Calculated properties

formula	symmetry	case	functional	remark	result	experimental value
I4/mcm Ta2Si(112) on R-3m Sb2Te3(0001)	-	-	r2SCAN+rVV10	-	shortest nearest-neighbor distance across the interface 2.72 Å; interface dipole barrier -0.952 eV	-
LaAuO2	P63/mmc	-	MACE-MPA-0 (machine-learned potential)	-	mean atomic volume 19.6 Å³ per atom	-
CsSc3F10	Pmma	-	r²SCAN	-	electron DOS effective mass 2.4 m_0; CB effective density of states at 300 K 9.2e+19 cm^-3; CB1–CB2 separation 0.09 eV; hole effective mass 4.4 m_0; DOS effective mass m*_DOS (holes) 11 m_0; NV (300 K) 8.8e+20 cm^-3	-
Bi2NiCoO6	P21/c	-	r2SCAN+U	-	formation energy from the elements -1.21 eV atom⁻¹	-
Ac3V2N6	I4/mmm	-	r²SCAN	-	hyperbolic bandwidth 0.54 eV; interband ε2 averaged over 800–2500 nm 2.6	-
NbPt2Zn	P4/mmm	-	r²SCAN	-	bulk modulus K 217 GPa	-
La2RhCuC	P4/mmm	-	vdW-DF2	without LO-TO splitting	maximum zone-center phonon frequency (no LO-TO splitting) 634 cm^-1	-
FrTl2In	P21/m	-	r²SCAN	-	number of electrons in occupied 5p states per In atom 1.8; indium 5p band centre (filled states only, Fermi level at zero) -2.86 eV	-
inverse perovskite LiBaF3	-	-	r²SCAN	-	D_calc 5.29 g/cc; energy above the convex hull of competing phases -18 meV atom⁻¹; cohesion energy 5.05 eV atom⁻¹	density = 5.2 g/cm³
CaZrF6	Cmme	-	r²SCAN	-	hole effective mass along the a axis 2.1 m_0; effective mass of holes in the c direction 3.9 m_0; effective mass of holes in the b direction 6.3 m_0	-
Sr3P2S8	R-3c	-	r2SCAN+rVV10	-	electric field gradient Vzz at Sr -4.65 ×10²¹ V/m²; Sr quadrupolar asymmetry parameter ηQ 0.42; magnitude of the Sr quadrupole coupling constant 34.3 MHz; maximum strontium nuclear quadrupole resonance (NQR) frequency 5.64 MHz; electric field gradient Vzz at P 0.88 ×10²¹ V/m²; P quadrupolar asymmetry parameter ηQ 0.00	-
LaScPt	P4/nmm	-	r²SCAN	-	stiffness coefficient c11 107 GPa; stiffness coefficient c12 55.2 GPa; stiffness coefficient c13 68.2 GPa; stiffness coefficient c33 121 GPa; stiffness coefficient c44 5.7 GPa; stiffness coefficient c66 19.9 GPa	-
Rb2AuI5	I4mm	-	r2SCAN+rVV10 shifted to the HSE06 gap	-	ordinary refractive index at 589 nm 0.63; refractive index for 589 nm light polarised parallel to the c-axis 1.93	-
Ca4AuZn2	I4/mmm	-	r²SCAN	-	Drude plasma energy ħΩ_p 3.97 eV; rms electron group velocity at EF 5.21 ×10⁵ m/s; ρ0λ product 18.1 ×10⁻¹⁶ Ω m²; minimum plasma frequency 3.80 eV; max. plasma freq. 4.28 eV; figure of merit ρλ along the optimal transport axis 16.9 ×10⁻¹⁶ Ω m²	-
Pm-3m Ca3BiN(110) on R-3c Al2O3(01-12), fit 2	-	-	r2SCAN+rVV10	-	work of separation W_sep 1.57 J/m²; shortest nearest-neighbor distance across the interface 1.74 Å; interface dipole barrier -1.75 eV	-
cubic CoSi(100) with a fcc Au(100) overlayer	-	-	r2SCAN+rVV10	-	work of separation W_sep 2.56 J/m²; shortest nearest-neighbor distance across the interface 2.37 Å; contact potential difference (CPD) 0.521 eV	-
Ba2MgZnSb4	I-4m2	121Sb Mössbauer spectroscopy	r2SCAN+rVV10	-	average Mössbauer isomer shift (IS) referenced to InSb -0.22 mm/s	-
Ba2Zn2Bi3	Cmcm	-	r2SCAN+rVV10	-	maximum ρλ over the transport axes 402 ×10⁻¹⁶ Ω m²	-
CaAl2Si2-type BaCd2As2	-	-	r2SCAN + SOC	-	valence-band spin-orbit splitting ΔSO 0.28 eV; SOC-induced valence-band spin splitting 0.00 meV; spin-splitting coefficient αVB 0.00 eV Å; spin splitting ΔCB 0.00 meV; coefficient α of the linear-in-k spin splitting in the conduction band 0.00 eV Å	-
YbMg2Bi2	P-3m1	-	r2SCAN+rVV10	-	bulk modulus K 42 GPa	bulk modulus = 38 GPa (resonant ultrasound spectroscopy)
SrHf(PO4)2	P-3	-	r²SCAN	-	E above hull 28 meV atom⁻¹; cohesion energy 6.20 eV atom⁻¹; D_calc 4.60 g/cc; formation energy per atom including spin-orbit coupling -3.058 eV atom⁻¹	-
GaHI4	P-1	-	r2SCAN+rVV10	-	magnitude of the H quadrupole coupling constant 0.031 MHz; maximum hydrogen nuclear quadrupole resonance (NQR) frequency 0.024 MHz	-
CaCu2Si	P63/mmc	-	r²SCAN	-	maximum ρλ over the transport axes 25.9 ×10⁻¹⁶ Ω m²	-
La2Ag3Ga (111) surface	Pmm2	outermost layer 2 Ag, subsurface 2 La	r²SCAN	-	electron work function 3.02 eV	-